Computed values

[r²SCAN + spin-orbit coupling] monoclinic vanadium diphosphide [C2/m, No. 12], electrons in the conduction band (remark: The undoped crystal's own electrons and holes change the coefficient by 10 μV/K or more up to 10²⁰ per cm³ at 300 K, up to 10²¹ at 600 K and up to 10²¹ at 900 K, and the second set's often at heavier doping and lower temperature too. Those values hang on the overlap, and on giving electrons and holes the same relaxation time. r2SCAN can close a real gap. HSE06 gives these bands no gap): Seebeck coefficient α for a doping density of 1e+18/cm³ at 600 K = -10 uV/K, Seebeck coefficient α for a doping density of 1e+19/cm³ at 600 K = -11 uV/K, Seebeck coefficient α for a doping density of 1e+20/cm³ at 600 K = -19 uV/K, Seebeck coefficient α for a doping density of 1e+21/cm³ at 600 K = -59 uV/K
[r²SCAN+rVV10] orthorhombic AuCs2NbS4 [Fddd, No. 70]: S 3p-band center vs. VBM (occupied states) = -2.53 eV
[HSE06] austenite (iron): DOS near EF (about ±0.4 eV) = 0.567 states/eV per atom, spin polarization near the Fermi level = -62.20 %, max. atomic spin moment ms = 3.193 μB; vs measured: ordered moment 0.7 μB (γ (fcc), for Fe, approximate, metastable γ-Fe at low temperature)
[PET-OMat-S (machine-learned potential)] tetragonal CdPb4S5 [I4/m, No. 87], (001) facet, 5.9 Å film: surface energy = 0.09 J/m2
[r²SCAN] Sr3Rh4Pb13 [Pm-3n] (remark: metallic, and in good metals electrons carry most of the heat): bulk-to-shear modulus ratio = 2.43, vl = 3.01 km s⁻¹, transverse elastic wave velocity vt = 1.55 km s⁻¹, average sound speed v_avg = 1.74 km s⁻¹, ΘD = 174 K, κL,min = 0.38 W/m-K
[r²SCAN] trigonal O6Rh2Sr [P-31m, No. 162]: bulk elastic modulus = 103 GPa
[PBEsol] TaV3S4Se4 [P3m1]: DOS near EF (about ±0.4 eV) = 0.509 states/eV per atom, spin polarization near the Fermi level = -21.52 %, max. atomic spin moment ms = 1.201 μB
[r²SCAN+D4] α-carbon tetrafluoride, at 2 GPa: volume per atom = 10.8 Å^3/atom; vs measured: CF4 (C2/c) at ambient pressure: volume 13.28 Å³/atom (diffraction)
[r²SCAN + spin-orbit coupling] TiRuIrIn [F-43m] (remark: The undoped crystal's own electrons and holes change the coefficient by 10 μV/K or more up to 10²⁰ per cm³ at 300 K, up to 10²⁰ at 600 K and up to 10²⁰ at 900 K, and the second set's often at heavier doping and lower temperature too. Those values, of which some even have their sign reversed, hang on the overlap, and on giving electrons and holes the same relaxation time. HSE06 gives these bands a gap of 0.26 eV): undoped Seebeck coefficient at 300 K = -28 uV/K, undoped Seebeck coefficient at 600 K = -9 uV/K, undoped Seebeck coefficient at 900 K = 9 uV/K
[HSE06 + spin-orbit coupling] NbSiAs [P4/nmm]: thermopower S (undoped, a direction, 300 K) = 10 uV/K, thermopower S (undoped, a direction, 600 K) = 2 uV/K, thermopower S (undoped, a direction, 900 K) = -2 uV/K, Seebeck coefficient along c at zero doping and T = 300 K = -18 uV/K, Seebeck coefficient along c at zero doping and T = 600 K = -40 uV/K, Seebeck coefficient along c at zero doping and T = 900 K = -50 uV/K
[r²SCAN shifted to the HSE06 gap] trigonal strontium borophosphate [P3_121, No. 152]: n(0) = 1.64, high-frequency dielectric constant = 2.67, optical constant n at 589 nm = 1.65, birefringence in the long-wavelength limit = 0.015, Δn(589 nm) = 0.015, Vd = 89
[r²SCAN with HSE06 band edges] wurtzite-derived Mg2SbN3 [Cmc21], Al on Mg's site, in equilibrium with the phases into which the crystal would decompose: formation energy (charge +1, Fermi level at VBM) = -1.03 eV, formation energy (charge 0, Fermi level at VBM) = 1.64 eV, formation energy (charge -1, Fermi level at VBM) = 4.94 eV
[r²SCAN+rVV10] monoclinic Au4Sb2Sr3 [C2/m, No. 12], (31-3) facet, top layer Au4Sb2Sr3, then Au4Sb2Sr3: azimuthally averaged tensile surface stress = 0.7 N/m
[r²SCAN+rVV10] monoclinic As2CaSb2Sr [Pm, No. 6]: R at λ = 450 nm = 46 %, R at λ = 550 nm = 53 %, R at λ = 633 nm = 57 %, R at λ = 650 nm = 58 %
[r²SCAN] rhombohedral strontium hexafluorosilicate [R-3, No. 148]: average Bader volume per Si atom = 2.3 Å^3, average Bader volume per Sr atom = 17.7 Å^3, average Bader volume per F atom = 14.9 Å^3
[r²SCAN+rVV10] glassy Si0.67La0.19Ti0.14O1.905 (remark: a learned potential made the glass): clamped-ion relative permittivity = 2.81, static dielectric constant = 8.58